Calculated properties

DFT-r2SCAN predicts that trigonal ScCu2AgGa2 (#164) has a rigidity modulus of 46.0 GPa, a modulus of elasticity in tension of 120 GPa, a transverse contraction ratio of 0.31, a density ρ of 7.49 g cm⁻³, an incompressibility K of 103 GPa and a universal elastic anisotropy (AU) of 0.43.
r²SCAN with HSE06 band edges predicts that O vacancy in As2O5 (P212121) (site 4a at 0.1 0.32 0.54) has a zero-phonon line energy E_ZPL for capture of a hole by the defect with charge +1 of 2.52 eV, a reorganisation energy λ for hole capture by a centre of charge +1 of 1.57 eV, an average vibrational quantum for hole capture by a center of charge +1 of 61 meV, a lower-bound estimate of the Huang–Rhys parameter S for hole trapping in charge state +1 of 25.8, a ΔEb (classical, nonradiative hole capture, q = +1) of 0.14 eV and a PL peak position for radiative hole capture by the +1 charge state of 0.95 eV.
r²SCAN+U gives trigonal FeAlTeO6 (#163) a u_rms of O along c at 298 K of 0.068 Å and a square root of the mean-square displacement (MSD) of O along an axis normal to c at 298 K of 0.064 Å.
mBEEF predicts that MnFe3Co (Imm2) has a DOS near EF (about ±0.2 eV) of 1.090 states/eV per atom, a spin polarization near the Fermi level of -28.02 % and a maximum spin magnetic moment on a single atom of 2.852 μ_B.
r²SCAN+rVV10 predicts that melt-quenched amorphous Zr0.86Ba0.14O1.86 (remark: a learned potential made the glass) has a density ρ of 5.38 g cm⁻³.
DFT-r2SCAN gives orthorhombic Mn2Ni3Si3 (#62) a volume of 12.2 Å3/atom.
DFT-r2SCAN gives Ruddlesden–Popper La4Co3O10(10-1) surface (#14) (top layer half a layer of Co, then O) a mean tensile surface stress (τ11 + τ22)/2 of 0.8 N/m.
PBEsol+D3(BJ)+U predicts that tetragonal Mg2CdZnO4 (#121) has a theoretical min. direct gap of 1.608 eV.
DFT-r2SCAN gives HP-Bi2O3 (P31c) (-0.8% biaxial strain in the (10-10) plane) a min. optical phonon freq. at Γ (imag. as negative) of 26.08 1/cm, a relative permittivity εr (electronic contribution, averaged over directions) of 6.476 and an orientationally averaged refractive index in the long-wavelength limit of 2.545. When unstrained Bi2O3 (monoclinic, P21/c) is measured, the refractive index is 2.45 (at 589 nm, only one index listed).
r²SCAN+rVV10 gives monoclinic ScTe3 (#11) a rigidity modulus of 15 GPa and a modulus of elasticity in tension of 39 GPa.
DFT-r2SCAN gives hexagonal SrPdSb (#194) a volume of 27.4 Å3/atom.
r²SCAN+rVV10 gives monoclinic Rb2TlAs (#11) an E_f of -0.42 eV atom⁻¹.
DFT-r2SCAN gives hexagonal C40 TiSi2 (600 K) a frequency at 50% cumulative lattice thermal conductivity for 100 nm grains of 160 1/cm and a frequency at 90% cumulative lattice thermal conductivity for 100 nm grains of 286 1/cm.
DFT-r2SCAN predicts that rhombohedral Al3O3(PO4) (#160) (300 K) has a 3rd-order/2nd-order force ratio in percent for thermal displacements with classical statistics of 12, a four-phonon scattering as a percentage of all scattering of heat-carrying phonons of 15 and a percentage of lattice thermal conductivity from wave-like tunnelling of 3.
DFT-r2SCAN predicts that monoclinic Ca3Ni4Al2 (#12) has a volume-normalised absorption cross-section of a small spherical particle in water over 400–700 nm of 23 μm²/μm³ and a volume-normalised absorption cross-section of a small spherical particle in water over 700–1350 nm of 6.0 μm²/μm³.
r²SCAN+rVV10 predicts that CuZn(110) on TaB(111) (CrB structure) has a separation work of 3.37 J/m2, an effective work of adhesion min(W_sep, 2γ_metal) of 3.23 J/m2, a Young's contact angle of 0 degrees and an interfacial separation of 1.75 Å.
PBEsol+DMFT gives FeS2I (C2/m) (+4.5% biaxial strain in the (001) plane, other dimensions held) a max. long-lived d moment (PM state) of 0.875 μ_B, a max. d-shell μ_inst of 1.785 μ_B and a quasi-particle mass in units of the bare band mass of 1.882.
revPBE predicts that Ca(OH)2 (P-3m1) has a lattice parameter a of 3.676 Å and a unit-cell edge length c of 5.498 Å. Experiment gives Ca(OH)2 (P-3m1) a = 3.593, c = 4.918 Å (hexagonal, powder, phase in biochar gasified at 700 C, XRD Rietveld refinement).
DFT-r2SCAN predicts that monoclinic Sc5As2(11-3) surface (#15) has a γ_surf of 1.25 J/m2.
Boltzmann equation in r²SCAN+rVV10 gives Bi2Te3 (R-3m) (remark: relaxed again to a volume 8% larger than its try's) an off-diagonal share of the lattice thermal conductivity at 300 K from r2SCAN Boltzmann transport of 5.00 %, a r2SCAN Boltzmann-transport lattice thermal conductivity anisotropy (highest/lowest direction) at 300 K of 2.92, a smallest principal value of the lattice thermal conductivity tensor at 300 K from the Boltzmann transport equation with r²SCAN of 0.75 W m-1 K-1, a mean relative phonon linewidth at 300 K (BTE, r2SCAN) of 2.10 % and an average lattice thermal conductivity at 300 K (r2SCAN+rVV10) of 1.71 W m-1 K-1. When Bi2Te3 (R-3m) is measured, the thermal conductivity is 1.6 W/(m K) (300 K).
r²SCAN+U and HSE06 predicts that FeScIn2O6 (R3) has an elastic stiffness constant C11 of 319 GPa, an elastic stiffness constant C12 of 161 GPa, an elastic stiffness constant C13 of 122 GPa, an elastic stiffness constant C33 of 247 GPa, an elastic stiffness constant C44 of 75.8 GPa and an elastic stiffness constant C14 of 9.2 GPa.
r²SCAN+U gives monoclinic LiCrSi2O6 (#14) a number of 3d electrons per chromium atom in filled states of 4.0, a VBM-referenced center of mass of the occupied Cr 3d partial DOS of -2.03 eV, a number of 3p electrons per silicon atom in filled states of 0.9, a VBM-referenced center of mass of the occupied Si 3p partial DOS of -5.29 eV, a number of 2p electrons per oxygen atom in filled states of 5.2 and a VBM-referenced center of mass of the occupied O 2p partial DOS of -3.53 eV.
rVV10 predicts that HfSn4S10 (C2/m) (remark: without LO-TO splitting) has a highest optical phonon frequency at Γ of 314 1/cm.
r²SCAN+rVV10 and r²SCAN gives orthorhombic BaMgS2 (#62) a strongest IR peak position of 329 1/cm, a maximum IR mode intensity of 355 km/mol, a ΣI_IR of 1554 km/mol and a highest polar longitudinal optical phonon frequency of 436 1/cm.
DFT-r2SCAN predicts that a silver atom occupying a copper lattice site in tetragonal ZrCuGe2 (#129) (substitution level 1/8) has a DOS near EF (about ±0.4 eV) of 0.369 states/eV per atom.
DFT-r2SCAN predicts that tetragonal SrTiO3 (#99) has a mh (∥ ab) of 1.3 m₀ and a hole effective mass along c of 4.2 m₀.
DFT-PBEsol predicts that cubic LiAg3TiSe4 (#215) has a volume of 24.4 Å3/atom.
DFT-r2SCAN gives a germanium atom occupying an arsenic lattice site (site 4 of 7) in trigonal In6Al2As7Sb (#156) (doped with 3.57% germanium) a lattice parameter a of 4.259 Å, a unit-cell edge length c of 28.27 Å, a doped-site bond distance d_avg, averaged over the 4 nearest neighbours of 2.582 Å and an atomic volume change ΔΩ/Ω0 of -0.296 %.
DFT-r2SCAN predicts that cubic HfFe4Au (#216) (remark: without LO-TO splitting) has a highest optical phonon frequency at Γ of 369 1/cm.
revPBE+D3 predicts that cubic Ru2MnGe (#225) has a Mn spin moment of 2.97 μ_B. Experiment gives Ru2MnGe (Fm-3m) an ordered moment of 3.8 μB (for Mn, neutron diffraction).
r²SCAN shifted to the HSE06 gap predicts that monoclinic Rb3CdPu2O9 (#8) has a theoretical absorption onset energy minus bandgap of 0.02 eV, a direct absorption edge (α = 10 μm⁻¹) of 3.48 eV, an α_dir(589 nm) of 0.00 per μm and a maximum theoretical PV efficiency for a 0.5-micrometer-thick absorber (direct absorption only) of 13.9 %.
DFT-r2SCAN predicts that orthorhombic GaPO4 (#20) has a NN P–O separation of 1.53 Å and a NN Ga–O separation of 1.82 Å.